Ag2CuZrF8 (silver copper zirconium fluoride) (P-1, no. 2); r²SCAN; computed electronic band gap 1.19 eV
ZnGa2S4 (P-42m); HSE06@PBE; computed electronic band gap 3.15 eV
Li3PS4 (R3c, no. 161); HSE; computed electronic band gap 3.25 eV
TiTaO4 (Cmmm), (010) surface, 10.1 Å film; GGA-PBEsol; computed electronic band gap 0.00 eV
rutile GeO2; RPBE; computed electronic band gap 1.56 eV [experiment: optical gap = 5.35 eV (rutile, direct-allowed transition)]
As2BGa (P-4m2, no. 115); PBE0; computed electronic band gap 1.78 eV
CaGa intermetallic (Cmcm, no. 63); r²SCAN; computed electronic band gap 0.00 eV
CaHLi2Sb (P4/mmm, no. 123); HSE; computed electronic band gap 0.62 eV
rock-salt LiCl (Fm-3m); PBE+D4; computed electronic band gap 6.37 eV [experiment: optical gap = 8.6 eV (lowest absorption peak)]
Li2Mg3S4 (R-3m); HSE; computed electronic band gap 4.30 eV
LaFeO2 (lanthanum iron oxide) (R-3m, no. 166); r²SCAN+U; computed electronic band gap 0.54 eV
Al2As3Ga2P (P-4m2, no. 115); GGA-PBEsol; computed electronic band gap 1.12 eV